r²SCAN+U run on orthorhombic FePO₄ (iron(III) phosphate) in C222₁, no. 20 finished: average volume per atom = 15.5 Å³/atom; vs experimental value: FePO4 (P3121): volume 13.73 Å³/atom (diffraction)
PET-OMat-S (machine-learned potential) run on rhombohedral Mg₂AuZn₃ in R-3m, no. 166 finished: lowest q = 0 optical phonon frequency ν_opt (minus sign if imaginary) = 39.37 cm⁻¹
r²SCAN+rVV10 run on rhombohedral Sr₃Y₃ScTe₈ in R-3m, no. 166 finished: computed E_gap with SO coupling = 0.00 eV
r2SCAN run on orthorhombic NaNpO₂(CO₃) in Pmn2₁, no. 31, 237Np Mössbauer spectrum finished: isomeric shift of Np referred to NpAl₂ = -18 mm/s
r²SCAN+U run on InAlCr2O6 in R3 finished: isochoric specific heat capacity (298 K) = 0.520 J g⁻¹ K⁻¹
r2SCAN run on hexagonal MnPdAs in P-62m, no. 189 finished: unscreened Drude ħω_p = 3.42 eV, smallest principal value of unscreened ħω_p = 3.03 eV, energy of the lowest plasmon mode = 16.30 eV, solar energy absorption of an opaque layer = 47 %, light transmittance τv of a 10 nm layer = 32 %, width of the hyperbolic region = 0.00 eV
PET-MAD-S 1.6 (machine-learned potential) run on monoclinic RbAgAlF₆ in C2, no. 5, on the lattice of RbAgGaF6 (remark: without LO-TO splitting) finished: highest Γ-point phonon frequency = 609 cm⁻¹
r2SCAN run on tetragonal TiPt₅Be₄ in P4/mmm, no. 123 finished: computed E_gap with SO coupling = 0.00 eV
r2SCAN run on tetragonal CaNi₂Si₂ in I4/mmm, no. 139 finished: CIE L* = 72, a* = 5, b* value = 7, colour coordinate C* (CIELAB) = 8
r2SCAN run on monoclinic TaV₅ in C2/m, no. 12 finished: average volume per atom = 14.1 Å³/atom
r²SCAN+rVV10 run on a-Al₀.₅₉P₀.₂₃Si₀.₁₈O₁.₈₂ (remark: a learned potential made the glass; this method failed its lab check; its conductivities tend to be low) finished: harmonic Allen-Feldman heat conductivity at room temperature = 1.03 W/(m K), thermal diffusivity a (T = 300 K) = 0.497 mm²/s
strained cells' levels (r²SCAN, without spin-orbit coupling) run on orthorhombic CdSb₂ in Pna2₁, no. 33 finished: deformation potential E_def of the valence band = 1.0 eV
HSE06 run on rhombohedral CdCr₂TiO₆ in R3, no. 146 finished: computed bandgap energy = 3.77 eV
OFR2 run on AuCuHgGeS4 in I-4 finished: average volume per atom = 21.0 Å³/atom
r²SCAN with hybrid band edges run on 4H-SiC channel with an a-La₂Sr₂O₅ dielectric (remark: a learned potential made the glass; this method failed a lab check: barrier for electrons) finished: electron barrier from 4H-SiC into La₂Sr₂O₅ = -0.106 eV
r2SCAN run on monoclinic SrMg₁₁Ag(010) in C2/m, no. 12, terminated by a half layer of Mg, with 2 Mg and 2 Mg beneath finished: mean in-plane tensile surface stress = 0.3 N/m
r2SCAN run on orthorhombic V₁₂Rh₃Si in Pmmm, no. 47 finished: average Bader charge of V = 0.63 e, average Bader charge of Rh = -2.01 e, average Bader charge of Si = -1.50 e
WC run on cubic BaFeO3 in Pm-3m finished: near-Fermi-level density of states (DOS, window half-width ≈ 0.4 eV) = 0.238 states/eV per atom, largest local magnetic moment (spin contribution) = 3.084 μ_B
r2SCAN run on rhombohedral Ca₃Pd₈Au in R3m, no. 160 finished: interband contribution to ε2 at 3 eV = 10, interband contribution to ε2 at 5 eV = 5.2
PET-OMAD-S (machine-learned potential) run on orthorhombic Ba₄SbI₅ in Immm, no. 71 finished: VRH shear modulus G = 8.61 GPa, modulus of elasticity (Hill average) = 22.02 GPa, Poisson's ratio (Voigt–Reuss–Hill average) = 0.278, polycrystalline longitudinal elastic wave velocity vl = 2.461 km s⁻¹, speed of sound (shear waves, polycrystal) = 1.364 km s⁻¹, Debye temperature from elastic wave velocities = 125.5 K
r2SCAN run on rhombohedral NaSnS₂ in R-3m, no. 166 finished: Vzz at the S nucleus = 0.20 ×10²¹ V/m², η of the EFG at S = 0.00, magnitude of the S quadrupole coupling constant = 0.334 MHz, highest NQR transition frequency for S = 0.167 MHz
r2SCAN run on hexagonal Sc₃Pd₂CuIn₃ in P-62m, no. 189 finished: ρλ product along the least favorable axis = 35.1 ×10⁻¹⁶ Ω m²
r²SCAN+U run on monoclinic ordered Ba₀.₇₅Sr₀.₂₅Y₂CuO₅ in Pm, no. 6 finished: computed bandgap energy = 2.00 eV
PBEsol run on rhombohedral Sc₈ZrC₆ in R-3, no. 148, at 1.5 GPa finished: average volume per atom = 15.6 Å³/atom